Computed values

| compound | symmetry | case | measured | theory | remark | calculated band gap [eV] |
|---|---|---|---|---|---|---|
| Ag8CuHg4Ge3O16 | #1 | - | - | hybrid DFT (HSE06) | - | 0.00 |
| In2Al3Sb5 | #166 | - | - | HISS | - | 0.00 |
| PbCu2O3 | #59 | - | - | hybrid DFT (HSE06) | - | 2.85 |
| GaAlIn2PAs3 | #25 | - | - | hybrid DFT (HSE06) | - | 1.24 |
| AuZn5 | #38 | - | - | hybrid DFT (HSE06) | - | 0.00 |
| Y2HfAlN | #123 | - | - | DFT (r2SCAN) | - | 0.00 |
| NaCaHoBr6 | #163 | - | - | r2SCAN+rVV10 | 4f levels left out | 4.62 |
| Pd3Se2 | Cmcm | - | - | DFT (r2SCAN) | - | 0.00 |
| Ba2TiNbO6 | #123 | +2.25% [100]/[001] shear strain | - | DFT (r2SCAN) | - | 0.00 |
| Ta4Pt5Pd | P4/mmm | - | - | HISS+SOC | - | 0.00 |
| Ge2As2Te5 | #164 | - | - | hybrid DFT (HSE06) | - | 0.54 |
| CaRuO4 | #60 | - | - | hybrid DFT (HSE06) | - | 2.12 |
| TiCu3 | #221 | - | - | DFT (LDA) | - | 0.00 |
| Ca2CdNi2 | #71 | - | - | hybrid DFT (HSE06) | - | 0.00 |
| Sr2Ni3GaGe4 | #115 | - | - | DFT (r2SCAN) | - | 0.00 |
| WIr | Cmmm | +1.5% shear strain between [001] and [100] | - | hybrid DFT (HSE06) | - | 0.00 |
| YMnB | #129 | - | - | DFT (r2SCAN) | - | 0.00 |
| Gd2Cu(SeO3)4 | P21/c | - | - | r2SCAN+U | - | 2.28 |
| SnSi9 | #44 | - | - | HSE12 | - | 0.91 |
| FrBrCl | #12 | pressurized to 1 GPa | - | DFT (r2SCAN) | - | 2.65 |
| Y2O2Te | I4/mmm | +2% biaxial strain in the (110) plane, other dimensions held | - | DD-PBE0 | - | 1.83 |
| Ba4ZrW2O12 | #166 | - | - | hybrid DFT (HSE06) | - | 4.44 |
| VCo4Si5 | #156 | - | - | hybrid DFT (HSE06) | - | 0.00 |
| Y2Ag3 | #139 | - | - | HISS | - | 0.00 |
| Hf4Ru5Zn | #123 | - | - | HSE03+SOC | - | 0.00 |
| CsRbLi4F6 | Cmmm | - | - | DD-RSH-CAM | - | 12.98 |
| SrHN(0 0 1) | #63 | t_film = 10.8 Å | - | DFT (r2SCAN) | - | 1.61 |
| VO2(M2) | C2/m | - | band gap = 0.6 eV (give or take 0.1, in a phase that strain holds, at an unstated temperature, by infrared spectroscopy and ellipsometry, on a twinned crystal) | GW (G0W0@HSE06) | - | 1.75 |
| Pb4CdS3Se2 | #107 | - | - | hybrid DFT (HSE06) | - | 0.77 |
| Cs2TaF7 | #15 | - | - | hybrid DFT (HSE06) | - | 7.73 |
| K4MnFe3O8 | #81 | - | - | hybrid DFT (HSE06) | - | 2.80 |
| Sc2In2O | R-3m | - | - | hybrid DFT (HSE06) | - | 0.00 |